DFT results

antiperovskite Ni3MgC by HSE06 (remark: doubtful: the cells may be in different spin or electronic states, so their differences needn't come from the stated change) => cell volume per atom 11 Å³ per atom
NaSm2CuS4 (Cmcm, no. 63) by r²SCAN => cell volume per atom 23 Å³ per atom
CsInUBr6 (P-31c, no. 163) by r²SCAN+U shifted to the HSE06 gap => n_⊥c (λ = 589 nm) 1.87, refractive index n in the crystallographic c direction at λ = 589 nm 1.77
Cs2NaAlBr6 (P-3m1, no. 164) by r²SCAN+rVV10 => minimum Al–Br interatomic distance 2.53 Å, minimum Na–Br interatomic distance 2.83 Å, minimum Cs–Br interatomic distance 3.75 Å
spinel zinc gallate by r²SCAN => orientation-averaged linear expansion coefficient α(300 K) 6.7 ppm/°C, average linear thermal expansion coefficient between 300 and 1000 K 8.3 ppm/°C, coefficient of thermal expansion at 300 K in the full quasiharmonic approximation 6.9 ppm/°C, average Gruneisen parameter at 300 K 1.28, thermal pressure coefficient γ_V at 300 K 3.9 MPa/K, zero-point lattice expansion ΔV/V 0.77 % of volume
Nb8Fe2PdSb4 (I-42m) by r²SCAN => plasma energy ħω_p 1.53 eV, rms band velocity at the Fermi level 2.03 ×10⁵ m/s, resistivity–mean free path product (ρλ) 46.2 ×10⁻¹⁶ Ω m², plasma frequency along the direction where it is lowest 1.29 eV, largest principal plasma frequency 1.93 eV, ρλ along the most favorable axis 33.0 ×10⁻¹⁶ Ω m²
Mg3Au5 (Cmmm, no. 65) by r²SCAN => 44 component of the elastic stiffness tensor in Voigt notation 22.8 GPa, 55 component of the elastic stiffness tensor in Voigt notation 33.2 GPa, 66 component of the elastic stiffness tensor in Voigt notation 59.6 GPa
LaHBr2 (P6_3/mmc, no. 194), temp. 300 K by r²SCAN+rVV10 => κ_L 6.4 W/m·K, isotopically pure lattice thermal conductivity 6.5 W/m·K, lattice thermal conductivity at a grain size of 100 nm 4.1 W/m·K, lattice thermal diffusivity α_L 5.0 mm²/s, constant-volume heat capacity 1.29 MJ/(m³ K), heat-capacity-weighted anharmonic linewidth (% of frequency) 0.98
ZrO2 with a crystalline Ti3ZrC4 overlayer, interfacial oxygen 4.5 nm⁻² by r²SCAN (remark: a learned potential made the glass; this method failed its lab check) => metal gate effective work function 3.546 eV
titanium diantimonide (I4/mcm, no. 140) by HSE06+SOC => intrinsic thermopower at 300 K -18 uV/K, intrinsic thermopower at 600 K -31 uV/K, intrinsic thermopower at 900 K -29 uV/K
Hf2N (P42/mnm), (211) surface by r²SCAN => work function Φ 3.4 eV
CaN6 (Fddd, no. 70) by HSE06 => crystal density 2.190 g/cm3, ⟨d_NN⟩ 1.362 Å, lattice parameter a 5.922 Å, lattice constant b 11.09 Å, cell parameter along the c axis 11.47 Å, average nearest-neighbor distance at the 8-coordinate Ca site 2.586 Å; vs measured: density = 2.2 g/cm³, a = 5.954, b = 11.036, c = 11.331 Å (single crystal, single-crystal X-ray diffraction, on the paper's own axes)
LaYCuAg (P4mm, no. 99) by r²SCAN => principal EFG component V_zz at the Cu site 0.06 ×10²¹ V/m², Cu quadrupolar asymmetry parameter η_Q 0.00, modulus of the copper nuclear quadrupole coupling e²Qq/h 0.326 MHz, highest pure quadrupole resonance frequency of copper 0.163 MHz, principal EFG component V_zz at the Ag site -2.26 ×10²¹ V/m², Ag quadrupolar asymmetry parameter η_Q 0.00
Fr3NaPt2BiSb3 (Pm, no. 6) by r²SCAN+rVV10 => E_form -0.5 eV atom⁻¹
Fr2PbI2Cl2 (I4/mmm, no. 139) by r²SCAN+rVV10 => mean Bader atomic volume of francium 45.4 Å3, mean Bader atomic volume of lead 23.9 Å3, mean Bader atomic volume of iodine 59.4 Å3, mean Bader atomic volume of chlorine 32.9 Å3
NbMo2Te4Se2 (R3m) by r²SCAN+rVV10 => 11 component of the elastic stiffness tensor in Voigt notation 133 GPa, 12 component of the elastic stiffness tensor in Voigt notation 33.3 GPa, 13 component of the elastic stiffness tensor in Voigt notation 17.1 GPa, 33 component of the elastic stiffness tensor in Voigt notation 36.0 GPa, 44 component of the elastic stiffness tensor in Voigt notation 15.4 GPa, 14 component of the elastic stiffness tensor in Voigt notation 1.3 GPa
LiSrFeF6 (P2_1/c, no. 14) by r²SCAN+U => 44 component of the elastic stiffness tensor in Voigt notation 32.9 GPa, 55 component of the elastic stiffness tensor in Voigt notation 39.6 GPa, 66 component of the elastic stiffness tensor in Voigt notation 30.8 GPa, 15 component of the elastic stiffness tensor in Voigt notation 13.8 GPa, 25 component of the elastic stiffness tensor in Voigt notation -11.9 GPa, 35 component of the elastic stiffness tensor in Voigt notation 0.4 GPa
Ca2MgTcO6 (P21/c) by r²SCAN => cell volume per atom 11 Å³ per atom
Y8PtSe3S4 (R-3m, no. 166) by r²SCAN => minimum Y–S interatomic distance 2.76 Å, minimum Y–Pt interatomic distance 2.79 Å, minimum Y–Se interatomic distance 2.89 Å
KBiSe2(10-11) surface (R-3m, no. 166), terminated by half a layer of K, with Se beneath by r²SCAN+rVV10 => surface formation energy 0.5 J/m2
IrPt6CuSi4 (P-42m) by r²SCAN => cell volume per atom 15 Å³ per atom
Zr2Sn3 (C2/m, no. 12) by r²SCAN => Fermi-level density of states 0.38 per eV per atom
Ca2FeAsO6 (P4mm, no. 99) by r²SCAN+U => magnetization M 0.0 μ_B/atom
Ti4AuIn (Cmmm, no. 65) by r²SCAN => unscreened Drude ħω_p 3.34 eV, lowest principal unscreened plasma frequency 3.21 eV, ħω of the lowest plasmon 12.87 eV, localised surface plasmon Q factor (−ε_1/ε_2) for 633 nm light 0.02, solar absorptivity of the opaque material 41 %, luminous transmittance T_lum for a 10 nm thin film 20 %
MgVO3 (Cmcm, no. 63) by r²SCAN+U => root-mean-square displacement of Mg along one axis at 298 K 0.079 Å, root-mean-square displacement of V along one axis at 298 K 0.071 Å, root-mean-square displacement of O along one axis at 298 K 0.102 Å
CsLaMgSe3 (Cmcm) by r²SCAN+rVV10 shifted to the HSE06 gap => n_∞ 2.17, electronic part of the relative permittivity (ε_el) 4.69, index of refraction n for 589 nm light 2.28, birefringence in the long-wavelength limit 0.104, 589 nm birefringence 0.131, Abbe number 13
C13H16Cl3NO7 (P-1) by r²SCAN+rVV10 => principal EFG component V_zz at the N site -7.16 ×10²¹ V/m², N quadrupolar asymmetry parameter η_Q 0.37, modulus of the nitrogen nuclear quadrupole coupling e²Qq/h 3.54 MHz, highest pure quadrupole resonance frequency of nitrogen 2.98 MHz
cesium hexafluoroiodate(V) (R-3m, no. 166) by PBEsol => calculated min. direct gap 4.025 eV
CoRhNi4Zn2C2 (I4/mmm, no. 139) by HSE06 => C33 495.9 GPa, C44 83.25 GPa, ν_VRH 0.316, longitudinal sound speed in the polycrystalline material 6.372 km/s, S-wave velocity of the polycrystalline material 3.307 km/s, Θ_D (elastic) 499.9 K
SnO2 (100) covered by MnO (100) by r²SCAN+rVV10 => work of separation 1.60 J/m2, d_min (film–substrate) 1.95 Å, interface dipole potential -2.81 eV
SrO (100) covered by TaGe2 (10-11) by r²SCAN+rVV10 => d_min (film–substrate) 2.06 Å, interface dipole potential 3.99 eV
Li9MnFe6(PO4)8 (Pm, no. 6) by r²SCAN+U => crystal density 3.48 g/cm3, energy above the lowest-energy combination of other phases 8 meV atom⁻¹